Calculated properties

Co₂CaSi₂N in I4/mmm; PBEsol+DMFT; Sommerfeld coefficient: 12.246 mJ/(mol K²)
V₂O₃ (vanadium(III) oxide) in C2/m; PBEsol+DMFT; Sommerfeld coefficient: 55.45 mJ/(mol K²)
TlMoOF₂ in P4/mmm, chemically ordered, P4/mmm; PBEsol+DMFT; Sommerfeld coefficient: 31.570 mJ/(mol K²)
ZrRuNiSi₂ (zirconium ruthenium nickel silicide) in I4̄m2; PBEsol+DMFT; Sommerfeld coefficient: 5.980 mJ/(mol K²)
Y-Fe-Ga compound Y₃Fe₄Ga₄ in I4̄3m, (001) surface plane, film thickness 10.9 Å; PBEsol+DMFT; Sommerfeld coefficient: 49.89 mJ/(mol K²)
Mg5RhIn2 in Amm2; PBEsol+DMFT; Sommerfeld coefficient: 7.480 mJ/(mol K²)
Ni-Ag compound NiAg₅ in Cmmm; PBEsol+DMFT; Sommerfeld coefficient: 10.236 mJ/(mol K²)
Ta-V-Cr-Mn compound Ta₆VCrMn₈ in I4/mmm; PBEsol+DMFT; Sommerfeld coefficient: 20.24 mJ/(mol K²)
Sc-Zr-Rh-Cu compound ScZrRhCu in F4̄3m; PBEsol+DMFT; Sommerfeld coefficient: 6.912 mJ/(mol K²)
YFeGe in I4/mmm, (100) surface, 6.0 Å film; PBEsol+DMFT; Sommerfeld coefficient: 22.086 mJ/(mol K²)
Rh₄Ni₃Ge (rhodium nickel germanide) in I4/mmm, (100) surface plane, film thickness 3.8 Å; PBEsol+DMFT; Sommerfeld coefficient: 90.08 mJ/(mol K²)
Pd-Cd compound Pd₃Cd₂ in I4/mmm; PBEsol+DMFT; Sommerfeld coefficient: 3.000 mJ/(mol K²)
Co-Ni compound CoNi₅ in P2/m, under biaxial strain of +1% in the (100) plane; PBEsol+DMFT; Sommerfeld coefficient: 140.40 mJ/(mol K²)
Nb-Rh compound NbRh₃ in Pm3̄m; PBEsol+DMFT; Sommerfeld coefficient: 5.768 mJ/(mol K²)
Cr₈N (chromium nitride) in Fm3̄m; PBEsol+DMFT; Sommerfeld coefficient: 56.988 mJ/(mol K²)
Ni-In-Sn compound Ni₂InSn₃ in P4̄m2; PBEsol+DMFT; Sommerfeld coefficient: 6.726 mJ/(mol K²)
CuS (copper monosulfide) in P6₃mc; PBEsol+DMFT; Sommerfeld coefficient: 3.900 mJ/(mol K²)
Cu3Au-type Pt₃V, under biaxial strain of +1% in the (001) plane; PBEsol+DMFT; Sommerfeld coefficient: 41.64 mJ/(mol K²)
KNi2Se2 in I4/mmm; PBEsol+DMFT; Sommerfeld coefficient: 22.095 mJ/(mol K²) [measured: Sommerfeld coefficient 44 mJ/(mol K²) (with a mass enhanced only at low temperatures, from 2 to 10 K, by heat capacity, on a powder)]
HfRuNiSi2 in I-4m2; PBEsol+DMFT; Sommerfeld coefficient: 5.610 mJ/(mol K²)
Co-Cu-Pt compound Co₄CuPt₃ in Cm; PBEsol+DMFT; Sommerfeld coefficient: 142.00 mJ/(mol K²)
Mo-Au compound MoAu₅ in C2/m; PBEsol+DMFT; Sommerfeld coefficient: 26.970 mJ/(mol K²)
Pd2Ni in I4/mmm, (100) surface, 5.4 Å film; PBEsol+DMFT; Sommerfeld coefficient: 24.324 mJ/(mol K²)
Y2Ru2Zn in Immm; PBEsol+DMFT; Sommerfeld coefficient: 13.190 mJ/(mol K²)
Ti-Co-Cu compound Ti₅Co₆Cu in Immm, (001) surface plane, film thickness 12.1 Å; PBEsol+DMFT; Sommerfeld coefficient: 40.68 mJ/(mol K²)
VNb₄Ta₃Zr₄N₄ in I4mm; PBEsol+DMFT; Sommerfeld coefficient: 24.10 mJ/(mol K²)
Ti-Bi compound TiBi in P2₁3; PBEsol+DMFT; Sommerfeld coefficient: 4.096 mJ/(mol K²)
Fe-Co-Ru-Ga compound Fe₂Co₅RuGa₈ in I4/mmm; PBEsol+DMFT; Sommerfeld coefficient: 62.22 mJ/(mol K²)
Pt2CoNi2Al3 in R3m; PBEsol+DMFT; Sommerfeld coefficient: 108.08 mJ/(mol K²)
epsilon-titanium monoxide (TiO); PBEsol+DMFT; Sommerfeld coefficient: 0.534 mJ/(mol K²)
Fe-Pt-Ni compound Fe₄PtNi in Cmmm, under biaxial strain of -0.8% in the (001) plane; PBEsol+DMFT; Sommerfeld coefficient: 100.86 mJ/(mol K²)
MnP (manganese phosphide) in Cmcm; PBEsol+DMFT; Sommerfeld coefficient: 4.680 mJ/(mol K²) [measured: MnP (Pnma): Sommerfeld coefficient 8.3 mJ/(mol K²) (roughly)]